Computed values

Crystal & Symmetry & Case & Functional & Remark & Result & experiment \\
\hline
CuZr$_{2}$Ge$_{4}$ & Cmcm & - & r2SCAN+SOC & The undoped crystal's own electrons and holes change the coefficient by 10 μV/K or more up to 10²¹ per cm³ at 300 K, up to 10²¹ at 600 K and up to 10²¹ at 900 K, and the second set's often at heavier doping and lower temperature too. Those values hang on the overlap, and on giving electrons and holes the same relaxation time & undoped Seebeck coefficient with scattering by density of states (300 K) -12 μV/K & - \\
ZnMg$_{2}$O$_{3}$ & P$\bar{3}$m1 & - & AMSET without the carriers' screening of phonons (r2SCAN's bands fitted to HSE06's, with spin-orbit coupling) & - & share of polar phonons in the pure crystal's scattering of electrons at 900 K 99 %; ratio of the best axis's peak power factor with electrons at 900 K by AMSET to the worst axis's at that doping 1.1; peak power factor with electrons at 900 K by AMSET along the best axis 2.1 μW/(cm K²); conductivity with 10¹⁹ electrons per cm³ at 900 K by AMSET 17 S/cm; mobility with 10¹⁹ electrons per cm³ at 900 K by AMSET 11 cm²/(V s) & - \\
NpBaCs$_{2}$O$_{6}$ & Fm$\bar{3}$m & - & r²SCAN & - & net magnetic moment 0.1 μB per atom & - \\
RbNb$_{3}$O$_{12}$Te$_{2}$ & Pbcm & - & r²SCAN & - & hole mass (along a) 2.1 m_e; hole mass (along b) 8.9 m_e & - \\
Pd4In3 & R-3 & +1.5% uniaxial strain along [1-100] & r²SCAN & - & density of states within about 0.4 eV of the Fermi level 0.347 states/eV per atom; energy relative to the unstrained cell 0.808 meV/atom; uniaxial stress, positive in tension 1.003 GPa & - \\
NbHf$_{4}$N$_{5}$ (310) surface & I4/m & - & PBEsol & - & surface energy 1.6 J/m² & - \\
CdGeN2 & I-42d & at 600 K & r²SCAN & - & lattice thermal conductivity 12 W/(m K); isotopically pure lattice thermal conductivity 12 W/(m K); lattice thermal conductivity in 100 nm grains 5.4 W/(m K); lattice thermal diffusivity 4.1 mm²/s; isochoric heat capacity 2.90 MJ/(m³ K); heat capacity weighted anharmonic linewidth percent of frequency 1.6 & - \\
Cu$_{2}$Ti & Cmcm & - & SOGGA11 & - & volume 14 Å³ per atom & - \\
Se$_{5}$S & C2 & temperature: 600, bands: hse06, carriers: holes, doping: 19 & phonons at Γ and the response to a field (r2SCAN+rVV10) & - & static permittivity, as AMSET was given it 10.2; polar phonon's effective energy 18 meV & - \\
tin(IV) oxide & P2$_{1}$ & - & PBEsol & without LO-TO splitting & highest zone-center phonon frequency 892 cm⁻¹ & SnO2 (rutile (cassiterite), P42/mnm): highest zone-centre phonon = 773 cm⁻¹ (Raman) \\
Nb$_{3}$Sb$_{2}$Te$_{5}$ & I$\bar{4}$3m & point defect $\mathrm{O_{Te}}$, 12d: 0.25, 0.5, 0 & r2SCAN with HSE06 band edges & - & unpaired electrons (charge +1) 1; unpaired electrons (charge 0) 0.00; unpaired electrons (charge -1) 1; unpaired electrons (charge -2) 0.00 & - \\
Pb (111)/Cu (111), fit 4 & - & - & r2SCAN+rVV10 & - & work of separation 1.87 J/m²; shortest distance across 2.64 Å; contact potential -1.09 eV & - \\